What is the atomic electron affinity of Rn? It is zero or negative, since the atom doesn't bind an extra electron. Tables give the atomic electron affinity of Al as 0.43 eV.